Computed values

Calculations on Al on Sn's site in SnS2 [R-3m] (site 6c at 0 0 0.44) with r2SCAN+rVV10 with HSE06 band edges yield a luminescence band width at 300 K for capture of an electron by the defect with charge 0 of 0.43 eV.
Calculations on PtAg2S [Cmcm, no. 63] with r2SCAN yield a net magnetic moment μ of 0.00 Bohr magnetons per atom.
Calculations on the 197Au Mössbauer effect in LaAgAuSn [F-43m, no. 216] with r2SCAN yield a quadrupole splitting (QS) at the Au site of 0.00 mm/s.
Calculations on NaFe2(SO3)2(OH)·H2O [P-1, no. 2] with r2SCAN+U+rVV10 yield a density of 3.06 g/cc.
Calculations on C40H42 [P-1, no. 2] (at 1 GPa) with DD-RSH-CAM yield a calculated band-gap energy of 2.85 eV. Experiment gives C40H42 (P-1) an optical gap of 2.47 eV (film, optical absorption onset).
Calculations on L10 TiRh with rev-vdW-DF2 yield a ΔE_f of -0.75 eV per atom. When TiRh (phase not stated) is measured, the formation enthalpy is -143 kJ/mol (calorimetry at 1400 K, high-temperature mixing calorimetry).
With DD-RSH-CAM, we obtain for interstitial hydrogen in ScSiSe3 [R-3, no. 148] a transition level ε(1-/1+) measured from the VBM of 1.56 eV and a transition level ε(1-/1+) measured down from the CBM of 0.81 eV.
With r2SCAN, we obtain for CaTlO6Br [P312, no. 149] a lowest optical phonon frequency at Γ (imaginary shown as negative) of 18.45 cm⁻¹, an average electronic part of the relative permittivity of 4.010 and a directionally averaged long-wavelength refractive index of 2.002.